At the HSE06 level, AuBiTe (C2/c) shows a cell parameter a of 12.17 angstrom, a b of 4.735 angstrom, a unit cell dimension c of 12.77 angstrom, a theoretical density of 10.01 g/cm³, a mean NN distance of 2.759 angstrom and a lattice parameter β (conventional cell) of 105.8 degrees. At the rVV10 level, C₄H₁₀S (P1) (remark: doubtful) shows a cell parameter a of 4.947 angstrom, a b of 5.625 angstrom and a unit cell dimension c of 9.717 angstrom. According to r²SCAN, CsYZnTe₃ (Cmcm) has a cell parameter a of 4.422 angstrom, a b of 17.10 angstrom and a unit cell dimension c of 11.73 angstrom. As measured, CsYZnTe3 (Cmcm) has a = 4.386, b = 16.712, c = 11.61 Å (153 K, diffraction, on the paper's own axes). According to HSE06, MgNiO2 (Pmmm) has a cell parameter a of 2.958 angstrom, a b of 2.960 angstrom, a unit cell dimension c of 4.176 angstrom, a theoretical density of 5.223 g/cm³, a mean NN distance of 2.088 angstrom and a distance from magnesium to the closest atom in its first coordination shell of 2.088 angstrom. According to r2SCAN+rVV10, AgNCO (P2₁/m) has a cell parameter a of 3.275 angstrom, a b of 6.111 angstrom and a unit cell dimension c of 5.608 angstrom. Experiment gives it a = 5.474, b = 6.378, c = 3.417 Å (neutron powder diffraction, on the paper's own axes). At the PBEsol level, Ca₂PtO₄ (Cmmm) shows a cell parameter a of 6.754 angstrom, a b of 9.183 angstrom, a unit cell dimension c of 3.226 angstrom, a theoretical density of 5.631 g/cm³ and a mean NN distance of 2.137 angstrom. At the PBEsol level, Pb₂Sn₂SeTe₃ (R3̄m) shows a cell parameter a of 4.439 angstrom, a unit cell dimension c of 43.49 angstrom, a theoretical density of 7.475 g/cm³, a mean NN distance of 3.114 angstrom and a min. internuclear distance of 3.007 angstrom. According to r²SCAN, Zn replacing In (site 2 of 5) in In₅AlAs₄Sb₂ (P3m1) (1 in every 15 substituted) has a cell parameter a of 4.320 angstrom, a unit cell dimension c of 21.65 angstrom, an average distance from the impurity site to the 4 nearest atoms of 2.496 angstrom and a ΔV/V (per-atom volumes) of -1.809 %. At the r²SCAN level, Cd replacing Zn (site 1 of 3) in RhPd₄Zn₅ (P4/mmm) (1 in every 20 substituted) shows a cell parameter a of 3.059 angstrom, a unit cell dimension c of 14.89 angstrom, an average distance from the impurity site to the 8 nearest atoms of 2.707 angstrom and a ΔV/V (per-atom volumes) of 1.165 %. At the HSE06 level, Co₂WSi₃ (P4̄m2) shows a cell parameter a of 3.832 angstrom, a unit cell dimension c of 5.394 angstrom, a theoretical density of 8.091 g/cm³, a mean NN distance of 2.341 angstrom, a distance from silicon to the closest atom in its first coordination shell of 2.336 angstrom and a maximum distance from Si to its first-shell neighbors of 2.350 angstrom. According to r²SCAN, Ta₅BGe₃ (P6₃/mcm) has a cell parameter a of 7.682 angstrom and a unit cell dimension c of 5.333 angstrom. At the r²SCAN level, Cd replacing Si in zinc metasilicate ilmenite (1 in every 14 substituted) shows a cell parameter a of 4.800 angstrom, a unit cell dimension c of 13.78 angstrom, an average distance from the impurity site to the 6 nearest atoms of 2.114 angstrom and a ΔV/V (per-atom volumes) of 2.260 %. At the HSE06 level, CsTlF₂ (C2/m) shows a cell parameter a of 13.43 angstrom, a b of 5.621 angstrom, a unit cell dimension c of 6.276 angstrom, a theoretical density of 5.906 g/cm³, a mean NN distance of 2.538 angstrom and a lattice parameter β (conventional cell) of 117.0 degrees. According to optB86b-vdW, α-nickel sulphide has a cell parameter a of 3.434 angstrom and a unit cell dimension c of 5.163 angstrom. Experiment gives it a = 9.616 Å (hexagonal). According to HSE06, AcLaTl₂Te₃Se (Pm) has a cell parameter a of 8.096 angstrom, a b of 4.667 angstrom, a unit cell dimension c of 8.519 angstrom, a theoretical density of 6.705 g/cm³ and a mean NN distance of 3.226 angstrom. According to r²SCAN, KAgCl₃ (R3̄c) (biaxially strained by -0.8% in the (0001) plane) has a cell parameter a of 7.102 angstrom, a unit cell dimension c of 17.45 angstrom, a theoretical density of 3.311 g/cm³, a mean NN distance of 2.675 angstrom, a distance from silver to the closest atom in its first coordination shell of 2.531 angstrom and a maximum distance from Ag to its first-shell neighbors of 2.531 angstrom.